DFT results

* tetragonal Bi₂PdO₄ (space group #130): r2SCAN meta-GGA volume 16 Å³/atom; vs experiment: volume = 15.68 Å³/atom (diffraction)
* hexagonal Ag₃Au₃In (space group #176): r2SCAN meta-GGA volume 18 Å³/atom
* rhombohedral VPd₂Au (space group #166): DFT (PBEsol) volume 15 Å³/atom
* Ba2SrIn2As3P (space group Cm): DFT (PBEsol) volume 29 Å³/atom
* trigonal Ca₃ThTl₂Pb₆ (space group #164): r2SCAN+rVV10 volume 31 Å³/atom
* CuHfF6 (space group C2/m): r2SCAN+U volume 16 Å³/atom
* rhombohedral NaBiTe₂ (space group #166): HSE12 volume 33 Å³/atom
* orthorhombic CoNi₅Pd₁₂ (space group #65): r2SCAN meta-GGA volume 14 Å³/atom
* monoclinic CaH₄S₂Br₂ (space group #12): DFT (PBEsol) volume 21 Å³/atom
* tetragonal La₂CoZnBi (space group #123): r2SCAN+rVV10 volume 25 Å³/atom
* α-titanium aluminum carbide 312: r2SCAN+D4 volume 13 Å³/atom
* Sr3In8Sn3 (space group Immm): r2SCAN+rVV10 volume 28 Å³/atom
* Zn₀.₉₃₈Cr₀.₀₆₂O (space group #186), random substitutional alloy: r2SCAN meta-GGA volume 12 Å³/atom
* orthorhombic Ta₇V (space group #47), (100)-plane biaxial strain: -1.6%: r2SCAN meta-GGA volume 17 Å³/atom
* monoclinic Ba₆Ag₂AuO (space group #14): r2SCAN meta-GGA volume 38 Å³/atom
* tetragonal BaAgAu₂Zn (space group #119): DFT-LDA volume 22 Å³/atom
* monoclinic BaMg₃Al₂ (space group #12): r2SCAN meta-GGA volume 27 Å³/atom
* hexagonal indium phosphide (space group #187): GFN1-xTB (tight binding) volume 21 Å³/atom; vs experiment: InP (F-43m): volume = 25.27 Å³/atom (diffraction)
* Cs4CuHgAs2 (space group C2/m): r2SCAN meta-GGA volume 37 Å³/atom
* monoclinic Sr₂FeAuO₆ (space group #12): r2SCAN+U volume 12 Å³/atom
* monoclinic Hg₂GaTe₃Br (space group #7): r2SCAN+rVV10 volume 33 Å³/atom
* orthorhombic SrLaIr (space group #63): MACE-MPA-0 (machine-learned potential) volume 34 Å³/atom
* rhombohedral VFe₄AlSi₂ (space group #166), (101̄0)-plane biaxial strain: -2.25%: vdW-DF3-opt2 volume 10 Å³/atom
* orthorhombic Ba₂MgCu₃Sb₂P₂ (space group #25), superlattice, 1/1 stacking: r2SCAN meta-GGA volume 22 Å³/atom
* monoclinic RbBiCuCl₆ (space group #5): r2SCAN+U+rVV10 volume 31 Å³/atom
* hexagonal Sc₅Pb₃ (space group #193): r2SCAN+D3 volume 24 Å³/atom; vs experiment: volume = 23.90 Å³/atom (diffraction)
* monoclinic SiTeCl (space group #12): r2SCAN+rVV10 volume 31 Å³/atom
* B3 aluminum phosphide: vdW-DF3-opt2 volume 21 Å³/atom
* triclinic CoGa₅(BO₃)₆ (space group #2): r2SCAN meta-GGA volume 8 Å³/atom
* orthorhombic YRhNiIn (space group #44): HSE06 hybrid DFT (remark: doubtful: it relaxed to a cell whose proportions differ from the given one's by over 8%) volume 18 Å³/atom
* Ca2In3Bi3 (space group Pmmm): r2SCAN+rVV10 volume 28 Å³/atom
* orthorhombic LaNiMnGe₂ (space group #22): HISS (remark: doubtful) volume 19 Å³/atom